Calculated properties

At the GGA-PBEsol level, monoclinic aluminum indium telluride (AlInTe$_{2}$) in #8 shows an electronic DOS in a window of about ±0.4 eV centered on the Fermi energy of 0.250 states/eV per atom.
At the r²SCAN level, tetragonal strontium ruthenium arsenide (SrRu$_{2}$As$_{2}$) in #139 shows a ρ$_{calc}$ of 7.34 g cm⁻³, a formation energy ΔE$_{cp}$ relative to the most competing phases of -117 meV atom⁻¹, a cohesive energy of 4.79 eV per atom and a N(E$_{F}$) of 0.33 per eV per atom.
According to r²SCAN, the (10-10) surface of ScZrAu2Ga2 in P-6m2 (ending in half a plane of Au over 2 Ga) has a work function Φ of 4.39 eV.
According to HSE06, a C atom occupying an O lattice site (C$_\text{O}$) (site 1 of 3) in orthorhombic Ta$_{2}$O$_{5}$ (tantala) in #65 (on 1 of 20 sublattice sites) has a theoretical max. energy gap near E$_{F}$ of 2.104 eV, a theoretical gap between the highest occupied and lowest unoccupied levels of 2.104 eV, a net spin magnetization integrated over the cell of 2 μB and a largest atomic spin magnetic moment of 1.082 μB. Experimentally, undoped Ta2O5 (Amm2) has a band gap of 4.0 eV (powder, diffuse reflectance).